DFT results

Calculations on AuIrMg4La2 (space group Amm2) with r2SCAN yield a Mg–Ir nearest-neighbor distance of 2.77 Å, a Mg–Au nearest-neighbor distance of 2.87 Å, a La–Ir nearest-neighbor distance of 2.93 Å and a La–Au nearest-neighbor distance of 3.01 Å.

Calculations on the neutral V_Si defect (site 7 of 7) in ordered Sn0.5Si3.5C (space group Cm) (30-atom cell) with HSE06 yield a density of states within about 0.4 eV of the Fermi energy of 0.043 states/eV per atom.

Calculations on Ag2Mg2Sc (space group Cmmm) with r2SCAN yield a Bader partial charge averaged over Sc sites of 1.54 e, a Bader partial charge averaged over Mg sites of 1.00 e and a Bader partial charge averaged over Ag sites of -1.77 e.

Calculations on a (001)-oriented surface of SnLaBa (space group I4/mmm) with r2SCAN yield a γ_surf of 0.33 J/m2.

Calculations on YSeO3F (space group P2_1/m) (-1.5% uniaxial strain along [100]) with r2SCAN yield a largest Y–ligand distance in the first coordination shell of 2.403 Å and an average Poisson strain of 0.374 %.

With r2SCAN, we obtain for Ga2AgSc5 (space group I4/mcm) a bulk modulus of 75 GPa.

With r2SCAN, we obtain for Pt2V3Nb3 (space group R32) an avg. Bader vol. (Nb) of 15.0 Å³, an avg. Bader vol. (V) of 11.4 Å³ and an avg. Bader vol. (Pt) of 23.1 Å³.

Calculations on OsCsHCl6 (space group P-1) with r2SCAN+rVV10 yield a formation energy of -1.07 eV per atom.

Calculations on FeCo3Cs2F12 (space group R-3m) with r2SCAN+U yield a number of electrons in occupied 2p states per F atom of 5.7 and a normalized first moment of the occupied F 2p projected density of states about E_F of -4.17 eV.

Calculations on VLaOSe2 (space group C2/m) with r2SCAN yield a volume per atom of 19.4 Å3/atom. Experimentally, it has a volume of 19.20 Å³/atom (293 K, diffraction).

With r2SCAN, we obtain for CoFe4 (space group R-3m) a normalized volume derivative of the magnetic moment, (V/M)(dM/dV) of 0.44 and a bulk modulus of elasticity of 191 GPa.

With r2SCAN, we obtain for TaTiP (space group Pnma) a spectral reflectance R(λ) at 450 nm of 52 %, a spectral reflectance R(λ) at 550 nm of 55 %, a spectral reflectance R(λ) at 633 nm of 56 % and a spectral reflectance R(λ) at 650 nm of 56 %.